Calculated properties

At the r2SCAN+rVV10 level, silver cadmium bromide (Ag2Cd3Br8) in R-3m shows a V/N of 28.2 Å³/atom.
According to r2SCAN, a substitutionally disordered alloy of ZrO1.25S0.75 in P21/c (remark: The cell didn't keep the structure that is given, since its atoms moved up to 1.4 Å from their sites, so its values are those of a distorted form) has a V/N of 15.8 Å³/atom.
According to PET-OMAD-S (machine-learned potential), the Sc-Ru-Au compound Sc3Ru2Au in P4/mmm has a V/N of 16.8 Å³/atom.
According to HSE06, the V-Ir-Rh compound V2IrRh in Cmmm (periodic 1/1 multilayer) has a V/N of 13.3 Å³/atom.
At the r2SCAN level, the Mg-Pd-Al compound MgPd2Al3 in P6/mmm shows a V/N of 16.8 Å³/atom.
According to r2SCAN, the Ni-Pd-Cu compound NiPd2Cu in Fm-3m has a V/N of 13.1 Å³/atom.
According to r2SCAN, chromium silicide (Cr2Si) in C2/m has a V/N of 11.9 Å³/atom.
At the r2SCAN level, tantalum niobium nickel silicide (Ta3NbNi4Si4) in Pm shows a V/N of 13.3 Å³/atom.
According to MEAM (force field), the Mn-Fe-Co compound Mn6FeCo5 in Immm has a V/N of 11.5 Å³/atom.
At the r2SCAN level, BiNb2O8Sb in P21 shows a V/N of 13.8 Å³/atom.
At the r2SCAN level, wurtzite magnesia in P63mc shows a V/N of 11.8 Å³/atom. Experimentally, MgO (Fm-3m) has a volume of 9.34 Å³/atom (300 K, diffraction).
At the r2SCAN level, Ba2Ge3Si in P-6m2 shows a V/N of 27.7 Å³/atom.
According to r2SCAN, the Sc-Zr-Sn compound ScZr2Sn in Cmcm has a V/N of 23.8 Å³/atom.
According to r2SCAN+rVV10, RbSSe3 in P-1 has a V/N of 31.6 Å³/atom.
According to r2SCAN, lanthanum rhodium gallium antimonide (La2Rh4GaSb3) in P-4m2 has a V/N of 21.0 Å³/atom.
At the r2SCAN+rVV10 level, Cd3AsIBr2 in Pm shows a V/N of 32.4 Å³/atom.
At the r2SCAN level, the Mn-Rh-Pd compound MnRh5Pd2 in I4/mmm shows a V/N of 14.0 Å³/atom.
At the PBEsol level, cesium rubidium bromide (CsRb3Br8) in Cm shows a V/N of 41.0 Å³/atom.
At the PET-MAD-S 1.6 (machine-learned potential) level, AgAt4In in I-4 ((001) in-plane biaxial strain of -1.6%) shows a V/N of 42.1 Å³/atom.
At the EAM (force field) level, the Zr-Ag-Au compound ZrAgAu4 in F-43m shows a V/N of 18.7 Å³/atom.
According to r2SCAN, silver copper oxide (AgCu3O4) in P42/m has a V/N of 11.2 Å³/atom.
According to r2SCAN+rVV10, GdBr3·6H2O in P2/c has a V/N of 12.0 Å³/atom.
According to HSE06, In2Al4As5Sb in P3m1 (at 8 GPa) has a V/N of 23.3 Å³/atom.
According to r2SCAN, Ta8SbSe in P4mm has a V/N of 19.3 Å³/atom.